## Cs3RbPb2Ge2 (space group C2)
r2SCAN+rVV10 results
mean atomic volume: 43 Å3/atom

## Zr3ZnGa3 (space group C2/m)
DFT-r2SCAN results
mean atomic volume: 18 Å3/atom

## N (space group Immm), at 4.5 GPa
vdW-DF3-opt1 results
mean atomic volume: 14 Å3/atom

## BaRh4Ir4Ga6Bi2 (space group P4/mmm)
DFT-r2SCAN results
mean atomic volume: 18 Å3/atom

## Nd7ThB48 (space group I4/mmm)
DFT-r2SCAN results
mean atomic volume: 10 Å3/atom

## arsenic(II) sulfide (space group P2_12_12_1)
r2SCAN+rVV10 results
mean atomic volume: 28 Å3/atom
experiment: AsS (P21/c): volume = 24.90 Å³/atom (296 K, diffraction)

## delta-AuSn, -1.2% biaxial strain parallel to (0001)
vdW-DF results
mean atomic volume: 26 Å3/atom
experiment: unstrained AuSn (P63/mmc): volume = 22.35 Å³/atom (diffraction)

## Na2ZnSiS2Se2 (space group Fmm2)
DFT (LDA) results
mean atomic volume: 23 Å3/atom

## Ga4Te3Se3 (space group P1), under an applied pressure of 8 GPa
DFT-HSE06 results
mean atomic volume: 24 Å3/atom

## VIrSi (space group P-6m2)
DFT-r2SCAN results
mean atomic volume: 14 Å3/atom

## Ir2MoIn (space group P4/mmm)
DFT-r2SCAN results
mean atomic volume: 16 Å3/atom

## TlSrVO4 (space group P2_12_12_1)
DFT-r2SCAN results
mean atomic volume: 16 Å3/atom
experiment: volume = 15.83 Å³/atom (diffraction)

## tetragonal barium dioxide (space group I4/mmm), [110] axis strained uniaxially by +0.75%
PBEsol+D3(BJ) results
mean atomic volume: 16 Å3/atom
experiment: unstrained BaO2 (I4/mmm): volume = 16.33 Å³/atom (diffraction)

## CaPd2Sn (space group R-3m)
DFT-HSE06 results
mean atomic volume: 21 Å3/atom

## Ni2ZnAl2 (space group P4/mbm)
DFT-r2SCAN results
mean atomic volume: 13 Å3/atom

## LiSe (space group P63/mmc)
DFT-PBEsol results
mean atomic volume: 19 Å3/atom

## Sr6PtAu2 (space group P2_1/c)
DFT-r2SCAN results
mean atomic volume: 38 Å3/atom

## Fe0.733Ni0.267B (space group Cmcm), randomly mixed alloy
DFT-r2SCAN results
mean atomic volume: 8 Å3/atom

## ScZnSb (space group P4/nmm)
r2SCAN+rVV10 results
mean atomic volume: 21 Å3/atom

## Nb2RuAg (space group P4/mmm)
PET-OMat-S (machine-learned potential) results
mean atomic volume: 17 Å3/atom

## Mg2EuAs2 (space group P-3m1), -1.5% biaxial strain parallel to (0001)
DFT-r2SCAN results
mean atomic volume: 24 Å3/atom

## LiYO2 (space group Pnma)
DFT-r2SCAN results
mean atomic volume: 12 Å3/atom
experiment: LiYO2 (P21/c): volume = 12.87 Å³/atom (diffraction)

## thorium triselenide (space group P2_1/m)
r2SCAN+rVV10 results
mean atomic volume: 29 Å3/atom

## xenotime YPO4 (space group I41/amd)
MS2 results
mean atomic volume: 12 Å3/atom
experiment: volume = 11.90 Å³/atom (diffraction)